First-principles data

r²SCAN gives AlB₄As₅ (space group Imm2) a volume of 15.4 A^3/atom.
r²SCAN with HSE06 band edges gives W_Ta in Ta₂Ni₃S₈ (space group Pbam) (at the chemical potential limit most favorable to the defect) (remark: further charges may be stable) a ΔE_f(q = +1) with the Fermi energy at the VBM of -0.27 eV and a ΔE_f(q = 0) with the Fermi energy at the VBM of 0.71 eV.
HSEsol gives La6MoO12 (space group R-3) (at 4 GPa) a calculated band gap of 3.65 eV.
HSE predicts that the (100) facet of Te₂O₅ (tellurium pentoxide) (space group P2₁) (top layer O, then O, from the bulk band edges) has a surface ionisation energy of 9.49 eV.
r²SCAN+U predicts that Rb3MnF5 (space group I4/mcm) has a ΔE_f of -2.89 eV per atom.
r²SCAN with HSE06 band edges gives Mn_Zn in SrZn₂(AsO₄)₂ (space group P2₁/c) (reduced coordinates (0.43, 0.07, 0.72), position 4e) (remark: further charges may be stable) an emission FWHM at 300 K for electron capture in charge state +2 of 0.79 eV.
GGA-PBEsol predicts that Pt₂Al (space group Pmma) (biaxially strained by -3% in the (100) plane, cell otherwise fixed) has an electronic density of states near the Fermi level (within about 0.4 eV) of 0.221 states/eV per atom, an elastic strain energy of 48.81 meV per atom and an average of the two in-plane principal stresses (tension taken as positive) of -19.58 GPa.
r²SCAN predicts that CdO (cadmium monoxide) (space group I4/mcm) (for T = 300 K) has a third-order force as a percentage of the second-order force for classical thermal displacements of 22, a percentage share of four-phonon interactions in the scattering of heat-conducting phonons of 14 and a percentage contribution of tunneling to thermal conductivity of 3.
r²SCAN+rVV10 predicts that Mg₃Ga₂O₆ (space group R3m) has an electron effective mass of 0.31 m0.
r²SCAN+rVV10 predicts that the interface between AgMg(110) and Pd₂Si(0001) (Fe2P type) has a W_sep of 2.28 J/m2, a work of adhesion (capped at twice the metal surface energy) of 2.18 J/m2, a contact angle θ of 0 deg and a metal–substrate distance of 2.18 Å.
r²SCAN gives PuPt2 (space group Fd-3m) an electronic density of states N(E_F) with SO coupling of 0.75 per eV per atom.
r²SCAN predicts that Pd₈GaBi₂ (space group C2/m) has a mean imaginary dielectric constant ε₂ due to interband transitions at wavelengths of 800 to 2500 nm of 46.
r²SCAN predicts that NaTi₃Ru₂IrAlBi (space group I4̄m2) has a bulk modulus K of 85 GPa.
GGA-PBEsol predicts that wurtz-kesterite Li₂ZnSnSe₄ has a lattice parameter a of 6.690 Å, a lattice parameter b of 7.025 Å, a cell parameter along the c axis of 10.669 Å and an interaxial angle β of 128.80 deg. Experiment gives it a = 6.685, b = 7.03 Å (single crystal, 296 K, single-crystal X-ray diffraction, on the paper's own axes).
r²SCAN gives CoPdPt (space group R3̄m) a net magnetization of 0.87 μB/atom.
dielectric-dependent PBE0 predicts that amorphous Ta0.8Ca0.2O1.6N0.4 on GaN (remark: a learned potential made the glass) has a calculated energy gap of the insulator of 4.417 eV.
r²SCAN predicts that Y3Mg2Pd3 (space group P63/mcm) has an Y 4d PDOS at E_F (states/eV/Y atom) of 1.16 and a Pd 4d PDOS at E_F (states/eV/Pd atom) of 0.14.
r²SCAN+rVV10 gives a film of SiC₂N₄(110) on Ca₃GeO(001) a W_sep of 1.05 J/m2, a shortest nearest-neighbour distance across the interface of 2.48 Å and an interfacial dipole of 2.12 eV.
HSE predicts that LaAm₄O(BO₃)₃ (space group Cm) has a calculated band gap of 0.72 eV.
r²SCAN predicts that Sc20Si12C (space group P2/m) (remark: metallic, and in good metals electrons carry most of the heat) has a bulk/shear modulus ratio of 1.22, a longitudinal wave velocity of 7.70 km/s, a sound velocity v_T (shear mode) of 4.82 km/s, a Debye velocity of 5.31 km/s, a Debye characteristic temperature of 591 K and an amorphous limit of the lattice thermal conductivity of 1.3 W/mK.
HSE predicts that Ba₈P₅At (space group I4̄) has a calculated band gap of 1.76 eV.
r²SCAN predicts that monoclinic V6C5 (space group C2/m) has a spectral width of the indefinite-permittivity range of 0.00 eV and a mean imaginary dielectric constant ε₂ due to interband transitions at wavelengths of 800 to 2500 nm of 46.
r²SCAN+rVV10 predicts that SrTcO₄I (space group C2/m) has a calculated direct band gap of 1.56 eV and a calculated SOC-corrected band gap of 1.35 eV.
r²SCAN+rVV10 predicts that KMgPu2Cl8 (space group P2/m) has a shortest Mg–Cl distance of 2.48 Å, a shortest Pu–Cl distance of 2.77 Å and a shortest K–Cl distance of 2.96 Å.